Computed values

| Crystal | Symmetry | Case | Theory | Result | measured |
|---|---|---|---|---|---|
| PdCa4O6 | R-3c, No. 167 | free carriers (electrons) | r²SCAN with spin–orbit coupling | Seebeck coefficient at 600 K (doping 1e+18 per cm³) -792 μV/K; Seebeck coefficient at 600 K (doping 1e+19 per cm³) -594 μV/K; Seebeck coefficient at 600 K (doping 1e+20 per cm³) -396 μV/K; Seebeck coefficient at 600 K (doping 1e+21 per cm³) -205 μV/K | - |
| W2SeS3 | Pm | N on S's site, site 1b at 0.33 0.5 0.24, in the growth that favours it most | r²SCAN+rVV10 with HSE06 band edges | formation energy with Fermi level at valence band top (charge 0) 1.44 eV; formation energy with Fermi level at valence band top (charge -1) 1.53 eV | - |
| Co2LaAs2 | Fmmm, No. 69 | - | HSE06 | net magnetic moment 0.8 μB per atom | Co2LaAs2 (I4/mmm): saturation moment per atom = 0.2 μB (single crystal, 2 K, magnetization against field) |
| Co2LaAsN | Cmcm, No. 63 | - | r²SCAN | electrons per atom (filled shells, La 5d) 1.8; band centre from the Fermi level (filled shells, La 5d) -3.21 eV; electrons per atom (filled shells, La 4f) 0.3; band centre from the Fermi level (filled shells, La 4f) -2.15 eV; electrons per atom (filled shells, Co 3d) 7.7; band centre from the Fermi level (filled shells, Co 3d) -2.35 eV | - |
| rubidium magnesium iodide | Pnma, No. 62 | absolute temperature 300 K | r²SCAN+rVV10 | lattice thermal conductivity 0.67 W/(m K); isotopically pure lattice thermal conductivity 0.67 W/(m K); lattice thermal conductivity in 100 nm grains 0.59 W/(m K); lattice thermal diffusivity 0.61 mm²/s; isochoric heat capacity 1.09 MJ/(m³ K); heat capacity weighted anharmonic linewidth percent of frequency 5.3 | - |
| LiPN2 | I-42d | at 600 K | r²SCAN | frequency below which heat is carried in 100 nm grains (50%) 183 cm-1; frequency below which heat is carried in 100 nm grains (90%) 399 cm-1 | - |
| Ge2PtSe2Te2 | C2/m, No. 12 | nanosheet, 2L | r²SCAN+D3(BJ) | surface electron affinity 4.9 eV | - |
| Fe3RuTa2 | P63/mmc, No. 194 | (10-10)-oriented surface, film 12.4 angstroms in thickness | LDA | density of states within about 0.2 eV of the Fermi level 1.484 states/eV per atom; spin polarisation near the Fermi level -11.78 %; largest spin moment on one atom 2.161 μB | - |